{"formula": "PbPtSeTe", "sg": "R3m, rhombohedral", "xc": "PBEsol", "remark": "without LO-TO splitting", "top zone-centre optical mode [1/cm]": 181}
{"formula": "B₂Na₃O₆Y", "sg": "P2₁/c, monoclinic", "xc": "r2SCAN", "remark": "without LO-TO splitting", "top zone-centre optical mode [1/cm]": 1386}
{"formula": "CsHfLiSe₃", "sg": "Cmcm, orthorhombic", "xc": "r2SCAN", "remark": "without LO-TO splitting", "top zone-centre optical mode [1/cm]": 451}
{"formula": "Be12Pt", "sg": "I4/mmm", "xc": "LDA", "remark": "doubtful; without LO-TO splitting", "top zone-centre optical mode [1/cm]": 956}
{"formula": "BGaPSb", "sg": "P3m1, trigonal", "xc": "PET-MAD-S 1.6 (machine-learned potential)", "remark": "without LO-TO splitting", "top zone-centre optical mode [1/cm]": 671}
{"formula": "AlN₃SiSr", "sg": "Cc, monoclinic", "xc": "r2SCAN", "remark": "without LO-TO splitting", "top zone-centre optical mode [1/cm]": 954}
{"formula": "ordered Si₀.₅Ge₀.₂₅Sn₀.₂₅", "sg": "Pmm2, orthorhombic", "case": "ε_biax = +2.25% in the (001) plane", "xc": "rev-vdW-DF2", "remark": "without LO-TO splitting", "top zone-centre optical mode [1/cm]": 408}
{"formula": "c-boron nitride", "case": "ε_[110] = -1.5%, uniaxial", "xc": "PBEsol", "remark": "without LO-TO splitting", "top zone-centre optical mode [1/cm]": 1083, "measured": "unstrained BN (zinc blende (cubic), F-43m): highest zone-centre phonon = 1056 cm⁻¹ (Raman scattering)"}
{"formula": "D022 TiAl3", "sg": "I4/mmm", "case": "at 6 GPa", "xc": "PBE", "remark": "without LO-TO splitting", "top zone-centre optical mode [1/cm]": 370}
{"formula": "MgZnSe2", "sg": "R3m", "xc": "LDA", "remark": "without LO-TO splitting", "top zone-centre optical mode [1/cm]": 303}
{"formula": "Co₂Fe₂NiPt", "sg": "P4mm, tetragonal", "xc": "SevenNet-0 (machine-learned potential)", "remark": "without LO-TO splitting", "top zone-centre optical mode [1/cm]": 278}
{"formula": "W2Ta", "sg": "I4/mmm", "case": "on the lattice of W2Mo", "xc": "PBEsol", "remark": "without LO-TO splitting", "top zone-centre optical mode [1/cm]": 223}
{"formula": "CsCl-type AgSc", "case": "ε_[001] = +1%, uniaxial", "xc": "r2SCAN", "remark": "without LO-TO splitting", "top zone-centre optical mode [1/cm]": 164}
{"formula": "AlCOW", "sg": "P3m1, trigonal", "xc": "PET-OMAD-S (machine-learned potential)", "remark": "without LO-TO splitting", "top zone-centre optical mode [1/cm]": 821}
{"formula": "Sc₂(CN₂)₃ (scandium carbodiimide)", "sg": "P6₃/mcm, hexagonal", "xc": "r2SCAN", "remark": "without LO-TO splitting", "top zone-centre optical mode [1/cm]": 2274}
{"formula": "wurtzite silicon carbide", "case": "sheared by +2.25% between the [0001] and [11-20] axes", "xc": "PBEsol", "remark": "without LO-TO splitting", "top zone-centre optical mode [1/cm]": 827, "measured": "unstrained SiC (3-layer polytype, F-43m): highest zone-centre phonon = 795 cm⁻¹ (Raman)"}
{"formula": "AgLi", "sg": "I41/amd", "case": "on the lattice of AgAl", "xc": "PET-OMAD-S (machine-learned potential)", "remark": "without LO-TO splitting", "top zone-centre optical mode [1/cm]": 346}
{"formula": "C₂HfSi", "sg": "P3m1, trigonal", "xc": "PBEsol", "remark": "without LO-TO splitting", "top zone-centre optical mode [1/cm]": 783}
{"formula": "aurostibite (gold diantimonide)", "case": "at 4 gigapascals", "xc": "PET-OMAD-S (machine-learned potential)", "remark": "without LO-TO splitting", "top zone-centre optical mode [1/cm]": 175}
{"formula": "theta-Al2Cu", "sg": "I4/mcm", "case": "at 1.5 GPa", "xc": "PET-OMAD-S (machine-learned potential)", "remark": "without LO-TO splitting", "top zone-centre optical mode [1/cm]": 328}
{"formula": "RbN₃ (rubidium azide)", "sg": "R-3m, rhombohedral", "xc": "SevenNet-l3i5+D3(BJ) (machine-learned potential)", "remark": "without LO-TO splitting", "top zone-centre optical mode [1/cm]": 2187, "measured": "RbN3 (I4/mcm): highest zone-centre phonon = 2008 cm⁻¹ (infrared)"}
{"formula": "PbCl₂ (lead chloride)", "sg": "Fm-3m, cubic", "xc": "PET-OMAD-S (machine-learned potential)", "remark": "without LO-TO splitting", "top zone-centre optical mode [1/cm]": 172}
{"formula": "AlBNSb", "sg": "R3m", "xc": "PET-OMAD-S (machine-learned potential)", "remark": "without LO-TO splitting", "top zone-centre optical mode [1/cm]": 838}
{"formula": "half-Heusler CdLiN", "sg": "F-43m, cubic", "xc": "PET-OMat-S (machine-learned potential)", "remark": "without LO-TO splitting", "top zone-centre optical mode [1/cm]": 315}